First-principles data

| Crystal | Symmetry | Case | Functional | Result | lab value |
|---|---|---|---|---|---|
| tetragonal Ba₃GeS₄ | P4/mmm | - | PBEsol | calculated minimum vertical band gap 1.345 eV | - |
| tetragonal Si₄C₃Ge | I4̄2m | - | HSE06 | calculated minimum vertical band gap 0.811 eV | - |
| tetragonal Cd₄HgSe₅ | I4̄m2 | - | HSEsol | calculated minimum vertical band gap 0.953 eV | - |
| hexagonal SiGe | P6₃mc | +0.5% biaxial strain in the (10-10) plane | HSE06 | calculated minimum vertical band gap 1.281 eV; E_strain 0.658 meV per atom; mean in-plane stress σ_∥ (positive = tensile) 0.987 GPa | - |
| tetragonal GeSiC₂ | P4̄m2 | +3% biaxial strain in the (001) plane | HSE06 | calculated minimum vertical band gap 2.531 eV | - |
| CaMg2As2O8 | P-3 | - | r2SCAN+rVV10 | calculated minimum vertical band gap 4.427 eV | - |
| monoclinic TaNO₂F₆ | C2/m | at 1 GPa | HSE06+D3 | calculated minimum vertical band gap 6.108 eV | - |
| triclinic C₂₂H₄F₈O₂ | P1̄ | at 6 GPa | HSE06+D3(BJ) | calculated minimum vertical band gap 2.442 eV | - |
| SnH3Cl | Cmc21 | at 1 GPa | HSE06+D3 | calculated minimum vertical band gap 5.776 eV; hole conductivity effective mass (directional harmonic mean) 1.387 m_e | - |
| rhombohedral Ca₂ZnSeO₆ | R3 | on the lattice of Ca2ZnWO6 | PBEsol | calculated minimum vertical band gap 1.273 eV | - |
| yavapaiite-type SrGeP₂O₈ | C2/m | - | LAK | calculated minimum vertical band gap 5.537 eV | - |
| monoclinic CH₃Br | P2₁/c | - | HISS+SOC | calculated minimum vertical band gap 6.301 eV; hole conductivity effective mass (directional harmonic mean) 4.929 m_e | - |
| tetragonal KGaSe₂ | I4̄2d | on the lattice of KInSe2 | r2SCAN | calculated minimum vertical band gap 1.961 eV | - |
| MgZnO2 | P-3m1 | - | r2SCAN | calculated minimum vertical band gap 2.592 eV | MgZnO2 (alloy, P63mc): band gap = 4.5 eV (film) |
| monoclinic PbHg₅Se₂Te₄ | Cm | at 2 GPa | HSE06 | calculated minimum vertical band gap 0.630 eV | - |
| rhombohedral MgSiCl₆ | R3̄ | - | HSE06 | calculated minimum vertical band gap 4.495 eV | - |
| TaNO | I41md | +1.5% biaxial strain in the (001) plane, other dimensions held | r2SCAN | calculated minimum vertical band gap 2.280 eV | unstrained TaNO (C2/m): smallest direct gap = 2.59 eV (powder, optical) |
| Ge2SiN4 | Fd-3m | +1% biaxial strain in the (111) plane | DD-RSH-CAM | calculated minimum vertical band gap 3.500 eV | - |
| orthorhombic lutetium sesquisulfide (Lu₂S₃) | Pnma | +2% uniaxial strain along [001], other dimensions held | HSEsol | calculated minimum vertical band gap 1.519 eV | - |
| cubic Cs₃SeO₄F | P4̄3m | - | DD-RSH-CAM | calculated minimum vertical band gap 9.071 eV | - |
| Sr4Se2BrCl3 | Cm | - | PBEsol | calculated minimum vertical band gap 3.393 eV | - |
| triclinic C₁₀H₇N₃ | P1̄ | +1.2% biaxial strain in the (010) plane | HSE06+D3(BJ) | calculated minimum vertical band gap 3.159 eV | - |
| tetragonal sodium orthophosphate (Na₃PO₄) | I4̄2m | - | LDA | calculated minimum vertical band gap 4.152 eV | - |
| La2Y2O4TeSe | Amm2 | +2% biaxial strain in the (001) plane | HSE06 | calculated minimum vertical band gap 2.887 eV | - |